First-principles data

crystal & symmetry & system & method & remark & result & measured \\
\hline
Sc2SiCl2 & P-3m1 & - & r2SCAN+rVV10 & - & heat of formation -1.72 eV per atom & - \\
LaSb3 (lanthanum antimonide) & Pm-3m & - & linear response in PBEsol & - & electron-phonon coupling constant λ 1.07 & - \\
B2 MgY & Pm-3m & under uniaxial strain of +0.8% in the [110] direction & r2SCAN & - & intrinsic resistivity at 300 K 31.5 uOhm cm & - \\
TiMoN2 (titanium molybdenum nitride) & P-6m2 & - & r2SCAN & doubtful & basal-plane ρ_e-ph at room temperature 33.33 uOhm cm; phonon-limited electrical resistivity ρ_c at room temperature 96.03 uOhm cm; λ_e-ph 0.174; average distance an electron travels between collisions at room temperature 8.210 nm & - \\
hexagonal hafnium diboride & - & [1-100], [11-20] shear strain component = +4.5% & r2SCAN & - & density of states within about 0.2 eV of the Fermi energy 0.093 states/eV per atom; orientationally averaged unscreened plasma frequency 4.729 eV; ρ_0λ averaged over transport directions 22.33 10⁻¹⁶ Ω m²; strain energy per atom 17.28 meV per atom; shear stress τ 12.50 GPa & - \\
KIBr2 & Pa-3 & - & r2SCAN & - & volumetric mass density 3.55 g/cm^3; atomization energy per atom 2.24 eV per atom & - \\
Mn2MoF7 & C2 & - & r2SCAN & - & volumetric mass density 4.11 g/cm^3; ΔE vs. competing phases 52 meV per atom; atomization energy per atom 4.55 eV per atom & - \\
rock-salt LaSe & Fm-3m & - & PBEsol & - & a 6.019 angstrom; volumetric mass density 6.636 g/cm^3; mean nearest-neighbor separation 3.010 angstrom; shortest Se–neighbor distance in the first coordination shell 3.010 angstrom; longest Se bond length in the first coordination shell 3.010 angstrom & a = 6.048 Å (diffraction) \\